Computed values

compound; symmetry; case; theory; remark; result; experimental value
Th2Re2Si2C; C2/m; -; DFT (r2SCAN); -; "colour parameter L* 75; CIELAB a* (+ red, − green) -1; CIELAB b* 0.00; CIE 1976 a,b chroma 1"; -
Ni3Fe; P63/mmc; (0001) surface, 4.0 Å film; DFT (PBEsol); doubtful; total magnetic moment per atom 1.17 μ_B/atom; -
Cs2Mn(SO4)2·6H2O; P21/c; -; r2SCAN+U; -; "shear elastic modulus 8.8 GPa; Young's modulus of elasticity 23.6 GPa; transverse contraction ratio 0.34; density 2.78 g/cc; bulk modulus under hydrostatic loading 24.8 GPa; elastic anisotropy index Aᵁ 0.80"; density = 2.7375 g/cm³ (Tutton salt, 293 K)
C11H13N2O5PZn; P21; -; r2SCAN+rVV10; -; "11 component of the elastic stiffness tensor in Voigt notation 45.7 GPa; 12 component of the elastic stiffness tensor in Voigt notation 19.0 GPa; 13 component of the elastic stiffness tensor in Voigt notation 4.0 GPa; 22 component of the elastic stiffness tensor in Voigt notation 30.4 GPa; 23 component of the elastic stiffness tensor in Voigt notation 6.5 GPa; 33 component of the elastic stiffness tensor in Voigt notation 38.4 GPa"; -
SrCuIn2Sn; I4mm; on the lattice of SrAgIn2Sn; r2SCAN+rVV10; -; DOS within ~0.2 eV of E_F 0.214 states/eV per atom; -
LiBa3N; P63/mmc; (10-11) surface plane, Li-terminated, with Ba beneath; r2SCAN+rVV10; -; E_vac − E_F 2.14 eV; -
Mo(110)/BN(0001) (layered boron nitride structure); -; -; r2SCAN+rVV10; this method failed its lab check; "work of interfacial separation per unit area 1.09 J m-2; W_ad (capped at 2γ_metal) 1.09 J m-2; Young contact angle θ_Y 132 degrees"; -
(N2H6)(C2O2N8); P-1; -; hybrid DFT (HSE06); -; "calculated minimum direct energy gap 4.49 eV; calculated E_g^SOC 4.40 eV"; -
RbAgZrTe3; P21/m; -; r2SCAN+rVV10; -; valence-band separation E_v1 − E_v2 0.22 eV; -
CoSn4; Ccce; -; DFT (r2SCAN); -; mean atomic volume 22.4 Å^3/atom; -
CsAuPo; Pmma; -; r2SCAN shifted to the HSE06 gap with spin–orbit coupling; -; "calculated energy difference ΔE (absorption onset minus band gap) 0.07 eV; threshold energy for direct absorption of 10 per micrometer 1.96 eV; direct optical absorption coefficient α at λ = 589 nm 16 per μm; ideal solar conversion efficiency of a 0.5 micron thick PV cell without phonon-assisted absorption 30.6 %"; -
Magnéli phase Ti4O7; -; -; DFT (PBEsol); -; "cell parameter a 5.559 Å; b 6.863 Å; c 7.096 Å; interaxial angle alpha 64.12 degrees; unit cell parameter beta 71.15 degrees; unit-cell parameter γ 75.18 degrees"; a = 5.593 Å (X-ray diffraction, on the paper's own axes)
MnVF6; P-1; -; r2SCAN+U shifted to the HSE06 gap; -; "calculated energy difference ΔE (absorption onset minus band gap) 0.04 eV; threshold energy for direct absorption of 10 per micrometer 2.39 eV; direct optical absorption coefficient α at λ = 589 nm 0.00 per μm; ideal solar conversion efficiency of a 0.5 micron thick PV cell without phonon-assisted absorption 15.3 %"; -
NaLaZrO4; P4/nmm; -; DFT (r2SCAN); -; lowest zone-centre optic mode frequency (negative when imaginary) -78.15 1/cm; -
YCrO4; I4122; -; r2SCAN+U; -; "pressure coefficient dω/dp of the highest optical phonon 6.2 cm-1/GPa; γ_i of the highest-frequency mode 0.94; lowest mode gamma of vibrations at 50 cm-1 or higher -9.8; bulk modulus (K) 135 GPa"; YCrO4 (zircon, I41/amd): bulk modulus = 136 GPa (powder, 300 K, high-pressure XRD)
In24ReAs7Se24; P1; -; r2SCAN+rVV10; -; "shear elastic modulus 18 GPa; Young's modulus of elasticity 46 GPa"; -
Ba2BiF8; Imm2; -; DFT (r2SCAN); without LO-TO splitting; maximum zone-center phonon frequency (no LO-TO splitting) 444 1/cm; -
Ca2Sn2OsO4(SO4)5; P1; -; r2SCANh; the magnetic order is undecided; total magnetic moment per atom 0.06 μ_B/atom; -
SrYAgSn; F-43m; -; DFT (r2SCAN); -; "colour parameter L* 76; CIELAB a* (+ red, − green) 0.00; CIELAB b* -4; CIE 1976 a,b chroma 4"; -
scheelite LiYF4; -; -; vdW-DF3-opt2; -; mean atomic volume 12.0 Å^3/atom; volume = 11.93 Å³/atom (diffraction)
Ba2SrZn; P4/mmm; -; r2SCAN+D3(BJ); -; "DOS within ~0.2 eV of E_F 1.139 states/eV per atom; mean carrier speed at the Fermi energy 3.073 10⁵ m/s"; -
HfZrZnAl; I-4m2; -; DFT (r2SCAN); -; "imaginary part of the interband dielectric function at 0.5 eV 56; imaginary part of the interband dielectric function at 0.75 eV 49; imaginary part of the interband dielectric function at 1 eV 36; imaginary part of the interband dielectric function at 1.25 eV 23; imaginary part of the interband dielectric function at 1.5 eV 20; imaginary part of the interband dielectric function at 2 eV 18"; -
1L-PtSTe/1L-HfSe2; -; -; r2SCAN+rVV10 with HSE06 band edges; this method failed a lab check: barrier for holes; band offset VBM(HfSe2) − VBM(PtSTe) -0.778 eV; -
CaAgAs; P-62m; holes; HSE06 with spin–orbit coupling; -; "S (300 K, doping 1e+18 cm⁻³) 115 uV/K; S (300 K, doping 1e+19 cm⁻³) 109 uV/K; S (300 K, doping 1e+20 cm⁻³) 29 uV/K"; -